First-principles data

Ni2Ge (P4/nmm, #129) was studied in r2SCAN, where its formation energy per atom equals -0.2 eV/atom. As measured, Ni2Ge (Pnma) has a formation enthalpy of -110.1 kJ/mol. Within r2SCAN, Ti4Mn2Ga5 (P2/m) is found to have a ρλ product along the least favorable axis of 42.8 ×10⁻¹⁶ Ω m². SrCa7Mn6Ti2O23 (P1, #1) was studied in r2SCAN+U, where its mean net atomic charge of Sr from Bader analysis equals 1.59 e, its mean net atomic charge of Ca from Bader analysis equals 1.60 e, its mean net atomic charge of Mn from Bader analysis equals 1.93 e, its mean net atomic charge of Ti from Bader analysis equals 2.32 e and its mean net atomic charge of O from Bader analysis equals -1.26 e. Within r2SCAN, MnCo5 (P4/mmm, #123) is found to have a wavelength of the reflectance dip of 520 nm and a minimum reflectance of the dip of 53 %. Within r2SCAN-L, Cd2HgS3 (I4/mmm) (remark: doubtful: it includes the strain energy of another functional's geometry) is found to have a formation energy per atom of -0.5 eV/atom. EuGeRuO6 (P312, #149) was studied in r2SCAN, where its ab-plane hole mass equals 17 m_0 and its hole effective mass along the c axis equals 10 m_0. A Mg atom occupying an Y lattice site (Mg(Y)) in A-type Y2O3 was studied in DD-RSH-CAM, where its (0/+) defect level above the top of the valence band equals 1.44 eV, its (0/+) defect level below the bottom of the conduction band equals 5.57 eV, its (−/0) defect level above the top of the valence band equals 1.77 eV and its (−/0) defect level below the bottom of the conduction band equals 5.25 eV. The (10-14) surface of dolomite-type SrSn(BO3)2 (R-3) (ending in O over O and B) was studied in r2SCAN, where its γ_surf equals 0.9 J/m². Within r2SCAN, Ti3Fe8Sn (R3m, #160) is found to have an unsigned on-site spin magnetic moment (Fe, w/ SOC) of 2.56 μ_B and a net spin moment μS from a spin-orbit calculation of 15.28 μB per formula unit. BaAg2Zn (R-3m) was studied in r2SCAN, where its absorption cross section per unit volume of a small sphere in water from 400 to 700 nm equals 38 μm²/μm³ and its absorption cross section per unit volume of a small sphere in water from 700 to 1350 nm equals 5.4 μm²/μm³. Zr2MoIr (Fm-3m, #225) was studied in r2SCAN, where its wavelength of the reflectance dip equals 540 nm and its minimum reflectance of the dip equals 50 %. Within r2SCAN+rVV10 with HSE06 band edges, cubic PbS (110)/tetragonal MnF2 (100) is found to have an Ev(PbS) - Ev(MnF2) of 1.60 eV. CrMnPt14 (P4/mmm, #123) was studied in r2SCAN, where its ρλ product along the least favorable axis equals 7.47 ×10⁻¹⁶ Ω m² and its transport spin polarization equals -3 %. gamma-Na2B4O7 (P-1, #2) was studied in r2SCAN, where its me* (DOS) equals 0.62 m_0, its effective DOS Nc (T = 300 K) equals 1.2e+19 per cm³, its energy of the next conduction band above the lowest one equals 0.51 eV, its effective mass (holes) equals 20 m_0, its m*_DOS,h equals 11 m_0 and its valence-band effective DOS at 300 K equals 9.2e+20 per cm³. Within r2SCAN, Tl3Cu3V2S8 (C2) is found to have a Bader volume averaged over Tl sites of 31.6 Å³, a Bader volume averaged over Cu sites of 13.2 Å³, a Bader volume averaged over V sites of 9.3 Å³ and a Bader volume averaged over S sites of 27.8 Å³. ScWN3 (R3c, #161) was studied in r2SCAN + SOC, where its intrinsic conductivity per unit relaxation time (σ/τ) at T = 900 K equals 0.00082 ×10¹⁸ per Ω m s. Within r2SCAN, BiTa7O19 (P-6c2, #188) is found to have a density of 8.78 g/cc, a signed distance to the hull of all other phases (positive above) of -10 meV per atom and a cohesive energy (E_coh) of 7.10 eV/atom. hexagonal Tb(OH)3 was studied in r2SCAN, where its ion-clamped dielectric constant equals 3.16, its index of refraction (n) equals 1.78, its birefringence equals 0.056, its reflectivity below the band gap equals 0.078, its clamped-ion polarisability equals 6.06 Å³ per formula unit and its ωLO,max equals 3804 1/cm. Within r2SCAN, SrN2 (P42/mnm, #136) is found to have an unsigned quadrupole coupling constant (QCC) of N of 0.153 MHz and a highest N NQR frequency of 0.140 MHz. Ca5Pt2Bi (I4/mcm) was studied in r2SCAN, where its reflectance at a wavelength of 450 nm equals 41 %, its reflectance at a wavelength of 550 nm equals 34 %, its reflectance at a wavelength of 633 nm equals 38 % and its reflectance at a wavelength of 650 nm equals 37 %. NiSeCl (Pmmn, #59) was studied in r2SCAN+rVV10, where its elastic stiffness constant C11 equals 136 GPa, its elastic stiffness constant C12 equals 24.1 GPa, its elastic stiffness constant C13 equals 18.1 GPa, its elastic stiffness constant C22 equals 107 GPa, its elastic stiffness constant C23 equals 11.9 GPa and its elastic stiffness constant C33 equals 38.2 GPa. The (100) surface of NaAg2AsO4 (I-42m) (12.3 Å film) was studied in r2SCAN, where its E_vac − E_CBM equals 5.1 eV. Within r2SCAN+rVV10, Al–Si–O–N glass (24.5 at.% Al, 17.7 at.% Si, 28.9 at.% O and 28.9 at.% N) (remark: a learned potential made the glass) is found to have a density of 3.036 g/cc, a Young's modulus of 180.684 GPa, an average cation CN of 4.188, a mean nearest-neighbour bond distance of 1.796 Å and a ΔEf of -2.097 eV/atom. SrNiSeO6 (P312, #149) (fixed SrNiTeO6 cell) was studied in r2SCAN, where its static εr equals 12. Within r2SCAN, Co2MoSi3 (P-4m2) is found to have a minimum optical phonon frequency ω_min at the Γ point (imaginary modes negative) of 210.3 1/cm. Within r2SCAN, WO2(SeO3) (Cc, #9) is found to have an ωLO,max of 1043 1/cm. Rb2TeCl4I2 (I4/m, #87) was studied in r2SCAN, where its computed band-gap energy equals 2.2 eV. CuSeO3 (P-1, #2) (under 6 GPa) was studied in rVV10 (remark: not the ground state), where its net magnetization equals 0.2 μ_B/atom. In the lab, CuSeO3 (Pnma) at ambient pressure shows a saturation moment per atom of 0.16 μB (powder, SQUID magnetometry in 1 T). The (010) facet of GeO2 (Pna21, #33) (O-terminated, with Ge, O and O beneath) was studied in r2SCAN, where its γ_surf equals 1.7 J/m². Ba6O3NF2 (C2/m, #12) was studied in r2SCAN, where its 5p orbital population per Ba atom (occupied states) equals 5.9, its occupied Ba 5p band center relative to the Fermi level equals -14.20 eV, its 2p orbital population per O atom (occupied states) equals 5.3, its occupied O 2p band center relative to the Fermi level equals -4.02 eV, its 2p orbital population per N atom (occupied states) equals 4.7 and its occupied N 2p band center relative to the Fermi level equals -1.94 eV. Within r2SCAN+rVV10 shifted to the HSE06 gap, Rb2AgVSe4 (Fddd, #70) is found to have a computed offset of the absorption onset above the band gap of 0.16 eV, a direct-transition absorption onset at α = 10 × 10⁴ cm⁻¹ of 2.37 eV, a direct-transition absorption coefficient α(589 nm) of 0.49 per μm and an ideal solar cell efficiency η (thickness L = 0.5 μm, direct absorption) of 18.0 %. Mg2TaMoO6 (P21/m, #11) was studied in r2SCAN+U, where its mh* along b equals 2.3 m_0, its effective mass of holes at 12° to the ab-plane normal equals 6.9 m_0 and its effective hole mass along a direction 12° from the a axis equals 20 m_0.